Computed values

## Ag4HgGe2S7 (Cc), N on S's site, site 4a at 0.24 0.17 0.86, in the growth that favours it most
r²SCAN with HSE06 band edges results
energy of defect formation with the Fermi level at the gap centre: 2.32 eV

## V3Ru7 intermetallic (Immm)
DFT (r2SCAN) results
3d orbital population per V atom (occupied states): 3.8
barycentre of the filled part of the V 3d band referenced to the Fermi energy: -2.21 eV
4d orbital population per Ru atom (occupied states): 7.2
barycentre of the filled part of the Ru 4d band referenced to the Fermi energy: -2.89 eV

## AgMgRhF6 (P-31c)
DFT (r2SCAN) results
atomic volume: 13.8 Å³/atom

## Sr3Au2Al9 intermetallic (Immm)
DFT (r2SCAN) results
unscreened plasma frequency: 3.98 eV
RMS Fermi velocity: 6.03 ×10⁵ m/s
electrical resistivity times electron MFP: 19.7 ×10⁻¹⁶ Ω m²
smallest intraband plasma frequency: 3.38 eV
highest plasma frequency ω_p in any direction: 4.29 eV
resistivity × MFP along the best axis: 17.0 ×10⁻¹⁶ Ω m²

## calcium copper germanide (Ca3Cu2Ge4) (C2/m)
DFT (r2SCAN) results
reflectivity (450 nm): 45 %
reflectivity (550 nm): 42 %
reflectivity (633 nm): 38 %
reflectivity (650 nm): 38 %

## calcium lead uranium sulfide (Ca2PbUS6) (R3)
r²SCAN+rVV10 shifted to the HSE06 gap results
n_⊥c (λ = 589 nm): 3.43
index of refraction for c-polarized light (589 nm): 3.21

## MnInF6 (P-1)
r²SCAN+U results
d_NN(Mn–F): 1.87 Å
d_NN(In–F): 2.02 Å

## Ag3InGa2Se6 (I-4)
r²SCAN+rVV10 shifted to the HSE06 gap results
calculated absorption onset energy minus bandgap: 0.13 eV
lowest photon energy with direct absorption coefficient α_dir ≥ 10 μm⁻¹: 2.60 eV
α_dir(589 nm): 6.1 per μm
ideal solar conversion efficiency of a 0.5 micron thick PV cell without phonon-assisted absorption: 29.6 %

## PtSn/6H-SiC(0001) stack
DFT (r2SCAN) results
interfacial energy: 1.34 J/m^2

## Co3Fe(PO4)4 (Pm), (0 1 0) face, 2 O termination above CoFeP2O4 and, on the other side, 2 O termination above Co2P2O4
r²SCAN+U results
average surface energy: 0.37 J/m^2
filled surface-state position with respect to the VB maximum: 0.31 eV
directionally averaged mean tensile surface stress f: -0.5 N/m

## yttrium silver tin sulfide (YAgSn2S4) (P2/m), (1 0 0) face, a half layer of YSn termination above 2 S, from the bulk band edges
hybrid DFT (HSE06) results
surface ionization energy: 4.34 eV

## barium lead selenide (BaPbSe2) (R-3m)
RS-DDH results
calculated E_g (direct): 2.252 eV

## CaHOF (R3m), (0001) plane strained biaxially by +0.8%
DFT (PBEsol) results
min. optical phonon freq. at Γ (imag. as negative): 226.0 cm⁻¹
relative permittivity ε_r (electronic contribution, averaged over directions): 2.314
long-wavelength refractive index n_∞ averaged over polarisation directions: 1.521
signed birefringence (n_ε − n_ω): -0.059

## GeSe (P63/mmc)
vdW-DF-cx results
atomic volume: 23.4 Å³/atom
lab value: GeSe (Pnma): volume 22.91 Å³/atom (diffraction)

## cobalt aluminum gallium germanide (Co4Al3GaGe4) (I4mm)
LAK results
density of electronic states g(E) within roughly 0.4 eV on either side of the Fermi level: 0.355 states/eV per atom
spin polarization near the Fermi level: 4.35 %
maximum local spin moment: 0.750 μB

## In4Sb3Se (I-42m)
PBEsol + spin-orbit coupling results
a-axis resistivity at 300 K: 46 micro-ohm cm
resistivity ρ_c at T = 300 K: 76 micro-ohm cm

## radium aluminum sulfide (RaAl4S7) (Pmn2_1), absolute temperature 300 K
DFT (r2SCAN) results
cubic anharmonic force as a percentage of the harmonic force at classical thermal displacements: 17
percent 4-phonon contribution to τ⁻¹ of heat-carrying phonons: 13
tunnelling contribution as a percentage of thermal conductivity: 15

## PtS2Cl6 (P-1)
r²SCAN+rVV10 results
CBM effective mass: 0.86 mₑ

## WRhPt4 (Pmmm)
DFT (r2SCAN) results
logarithmic derivative of the magnetic moment with respect to volume: 3.00
bulk modulus −V(∂P/∂V): 284 GPa

## ScCoAl3 intermetallic (Pnma)
DFT (r2SCAN) results
unscreened plasma frequency: 3.13 eV
RMS Fermi velocity: 3.85 ×10⁵ m/s
electrical resistivity times electron MFP: 20.7 ×10⁻¹⁶ Ω m²
smallest intraband plasma frequency: 2.16 eV
highest plasma frequency ω_p in any direction: 4.29 eV
resistivity × MFP along the best axis: 11.6 ×10⁻¹⁶ Ω m²

## chernovite (YAsO4)
DFT (r2SCAN) results
binding energy per atom relative to free atoms: 5.65 eV atom⁻¹

## LaCuOS (P4/nmm), Zr-on-La substitution, at the chemical potential limit most favorable to the defect
r²SCAN with HSE06 band edges results
energy of defect formation with the Fermi level at the gap centre: 1.44 eV

## GdFe2GeP (I4mm)
DFT (r2SCAN) results
atomic volume: 15.8 Å³/atom

## Ho2FeGa8 intermetallic (P4/mmm)
DFT (r2SCAN) results
mean net atomic charge of Ho from Bader analysis: 1.37 e
mean net atomic charge of Fe from Bader analysis: -0.23 e
mean net atomic charge of Ga from Bader analysis: -0.31 e

## gallium titanium nitride (Ga2Ti5N3) (R-3m)
DFT (r2SCAN) results
unscreened intraband plasma energy: 2.93 eV
unscreened plasma energy (minimum over polarisation directions): 2.59 eV
lowest-energy plasmon: 15.31 eV
Q_LSP (−ε′/ε″) at 633 nm: 0.11
solar absorptance at zero transmittance: 42 %
T_vis of a 10 nm film: 22 %

## MnPtPdNi5 (P4/mmm)
rSCAN results
net magnetic moment μ: 0.97 μB/atom

## zinc-blende InP (F-43m), Ga on P's site
DFT (r2SCAN) results
metastable (4+/3+) defect level above the top of the valence band: -0.21 eV

## Sc3CoPt intermetallic (P-1)
DFT (r2SCAN) results
3d orbital population per Sc atom (occupied states): 1.9
barycentre of the filled part of the Sc 3d band referenced to the Fermi energy: -1.94 eV
3d orbital population per Co atom (occupied states): 8.0
barycentre of the filled part of the Co 3d band referenced to the Fermi energy: -1.77 eV
5d orbital population per Pt atom (occupied states): 9.0
barycentre of the filled part of the Pt 5d band referenced to the Fermi energy: -3.76 eV

## CoCu14In (Amm2)
DFT (r2SCAN) results
mean net atomic charge of Co from Bader analysis: 0.02 e
mean net atomic charge of Cu from Bader analysis: -0.03 e
mean net atomic charge of In from Bader analysis: 0.38 e

## Ti3Mn2Cu intermetallic (P4/mmm)
DFT (r2SCAN) results
real part ε_1 of the complex permittivity for 633 nm light: -0.67
imaginary relative permittivity (2nk) at 633 nm: 14

## Mn2Co4GaAl intermetallic (P4/mmm)
r²SCAN + spin-orbit coupling results
magnetocrystalline anisotropy constant: 0.028 MJ/m³
magnetic anisotropy energy (MAE): 0.0027 meV per magnetic atom
spin contribution to the magnetization: 1.10 T

## TlAlSiO4 (Pnma)
DFT (r2SCAN) results
vibrational free energy at 50 K: 81 meV atom⁻¹
vibrational free energy at 100 K: 77 meV atom⁻¹
vibrational free energy at 200 K: 64 meV atom⁻¹
vibrational free energy at 298 K: 44 meV atom⁻¹
vibrational free energy at 600 K: -51 meV atom⁻¹
vibrational free energy at 1000 K: -229 meV atom⁻¹